{"formula": "Ca₄Te₃S", "sg": "P2/c, no. 13", "xc": "r2SCAN and r2SCAN+rVV10", "high-frequency dielectric constant": 5.68, "ionic part of the relative permittivity": 6.47, "refractive index n": 2.38, "birefringence δ": 0.006, "R (below Eg)": 0.167, "electronic polarizability αe [Å³ per formula unit]": 34.5}
{"formula": "Pb₂GeO₆", "sg": "P4₂/mnm, no. 136", "xc": "hybrid DFT (HSE06)", "theoretical band gap [eV]": 0.66}
{"formula": "ordered Mg₀.₇₅Hg₀.₂₅O", "sg": "Cmmm, no. 65", "xc": "r2SCAN + SOC", "remark": "The undoped crystal's own electrons and holes change the coefficient by 10 μV/K or more up to 10¹⁸ per cm³ at 900 K, and the second set's often at heavier doping and lower temperature too. Those values hang on the gap, and on giving electrons and holes the same relaxation time. r2SCAN usually makes a gap too narrow. HSE06 gives these bands a gap of 2.09 eV", "intrinsic conductivity normalised by the relaxation time τ at 900 K [×10¹⁸ per Ω m s]": 0.0058}
{"formula": "Eu₃WO₆(BO₃)", "sg": "P6₃, no. 173", "xc": "DFT (r2SCAN)", "electron effective mass along the c axis [m₀]": 17}
{"formula": "RhNpO4", "sg": "I41md", "xc": "r2SCAN+U", "energy above the convex hull [meV atom⁻¹]": 117, "mass per unit volume [g/cc]": 8.74}
{"formula": "FePt₂Pd", "sg": "P4/mmm, no. 123", "xc": "hybrid DFT (HSE06)", "remark": "not the ground state", "magnetization M [μ_B/atom]": 1.08}
{"formula": "CdI2-type SiS₂", "sg": "P3̄m1, no. 164", "xc": "r2SCAN+rVV10", "remark": "without LO-TO splitting", "ω_max(Γ) [cm-1]": 576, "measured": "SiS2 (bulk chain structure of edge-sharing tetrahedra, Ibam): highest zone-centre phonon = 630 cm⁻¹ (Raman)"}
{"formula": "K₂HfCl₄Br₂", "sg": "I4/m, no. 87", "xc": "AM05", "remark": "doubtful: it includes the strain energy of another functional's geometry", "enthalpy of formation [eV atom⁻¹]": -1.84}
{"formula": "Ba₂MgGa₂As₄", "sg": "C2/m, no. 12", "case": "at 300 K", "xc": "r2SCAN+rVV10", "median mean free path (MFP) of heat-conducting phonons [nm]": 15, "median group velocity of heat-carrying phonons [km/s]": 2.0, "κ-weighted median phonon relaxation time [ps]": 6.6}
{"formula": "CuGaAl4Se8", "sg": "P-42m", "xc": "DFT (r2SCAN)", "Bader volume averaged over Cu sites [Å3]": 15.4, "Bader volume averaged over Ga sites [Å3]": 14.6, "Bader volume averaged over Al sites [Å3]": 6.5, "Bader volume averaged over Se sites [Å3]": 34.7}
{"formula": "Mg₆Zn₅Sn", "sg": "Immm, no. 71", "xc": "DFT (r2SCAN)", "CIELAB lightness L*": 90, "a* coordinate in CIELAB color space": -1, "CIE b*": -3, "C*": 4}
{"formula": "orthorhombic La₂TiO₅", "case": "(001) surface, outermost layer O, subsurface La", "xc": "DFT (r2SCAN)", "E_surf [J/m²]": 1.25}
{"formula": "CoNiPt₂", "sg": "Cmmm, no. 65", "xc": "DFT (r2SCAN)", "N(EF) with SOC [per eV per atom]": 0.73, "cohesive energy Ec including the spin-orbit interaction [eV atom⁻¹]": 5.00}
{"formula": "TaNbB", "sg": "Cmcm, no. 63", "xc": "DFT (r2SCAN)", "reflectance (λ = 450 nm) [%]": 47, "reflectance (λ = 550 nm) [%]": 49, "reflectance (λ = 633 nm) [%]": 50, "reflectance (λ = 650 nm) [%]": 51}
{"formula": "YNiCuZn", "sg": "R3m, no. 160", "xc": "DFT (r2SCAN)", "enthalpy of formation [eV atom⁻¹]": -0.32}
{"formula": "InSbO₄", "sg": "P2₁/c, no. 14", "xc": "r2SCAN + SOC", "intrinsic electrical conductivity in the most conductive direction divided by the relaxation time at 900 K [×10¹⁸ per Ω m s]": 0.00022, "second-largest eigenvalue of the σ/τ tensor at zero doping and 900 K [×10¹⁸ per Ω m s]": 0.00018, "intrinsic conductivity per relaxation time σ/τ at 900 K along the least conductive axis [×10¹⁸ per Ω m s]": 0.00018}
{"formula": "TiRh3", "sg": "Pm-3m", "case": "Nb substituting for Ti, 1 in 8", "xc": "DFT (r2SCAN)", "ΔE_sub [eV]": 0.30}
{"formula": "DyPdSb", "sg": "P6₃mc, no. 186", "case": "n-type conduction", "xc": "r2SCAN + SOC", "remark": "The undoped crystal's own electrons and holes change the coefficient by 10 μV/K or more up to 10²¹ per cm³ at 300 K, up to 10²¹ at 600 K and up to 10²¹ at 900 K, and the second set's often at heavier doping and lower temperature too. Those values hang on the overlap, and on giving electrons and holes the same relaxation time. In the DFT code and without spin-orbit coupling, HSE06 gives these bands no gap", "Seebeck coefficient α for a doping density of 1e+18/cm³ at 300 K [μV/K]": -15, "Seebeck coefficient α for a doping density of 1e+19/cm³ at 300 K [μV/K]": -16, "Seebeck coefficient α for a doping density of 1e+20/cm³ at 300 K [μV/K]": -26, "Seebeck coefficient α for a doping density of 1e+21/cm³ at 300 K [μV/K]": -42}
{"formula": "CaIr₃Si₇", "sg": "R3̄c, no. 167", "xc": "DFT (r2SCAN)", "imaginary dielectric function ε2 (interband only) at 0.5 eV": 21, "imaginary dielectric function ε2 (interband only) at 0.75 eV": 14, "imaginary dielectric function ε2 (interband only) at 1 eV": 11, "imaginary dielectric function ε2 (interband only) at 1.25 eV": 11, "imaginary dielectric function ε2 (interband only) at 1.5 eV": 8.9, "imaginary dielectric function ε2 (interband only) at 2 eV": 13}
{"formula": "Sr₂Fe₄CP₃", "sg": "Amm2, no. 38", "xc": "DFT (r2SCAN)", "enthalpy of formation [eV atom⁻¹]": -0.55}
{"formula": "NaLiO2", "sg": "P63/mmc", "xc": "DFT (r2SCAN)", "enthalpy of formation [eV atom⁻¹]": -1.39}
{"formula": "CrCo₂GaC", "sg": "P4/mmm, no. 123", "case": "neutral vacant gallium site, 30-atom cell", "xc": "PBEsol+DMFT", "maximum PM-phase persistent d-shell moment [Bohr magnetons]": 2.004, "largest unscreened (instantaneous) d-shell local moment [Bohr magnetons]": 2.673}
{"formula": "Cu4ZrS4", "sg": "I-42m", "case": "+1.6% biaxial strain in the (110) plane, other dimensions held", "xc": "MACE-MPA-0 (machine-learned potential)", "strain energy [meV atom⁻¹]": 4.550, "mean in-plane stress σ∥ (positive = tensile) [GPa]": 2.319}
{"formula": "Nb₃SiGa", "sg": "P4/mbm, no. 127", "case": "random solid solution", "xc": "DFT (r2SCAN)", "mean nearest-neighbour Nb–Si distance [Å]": 2.66, "mean nearest-neighbour Nb–Ga distance [Å]": 2.70, "mean nearest-neighbour Si–Si distance [Å]": 2.42, "mean nearest-neighbour Si–Ga distance [Å]": 2.44, "mean nearest-neighbour Ga–Ga distance [Å]": 2.44}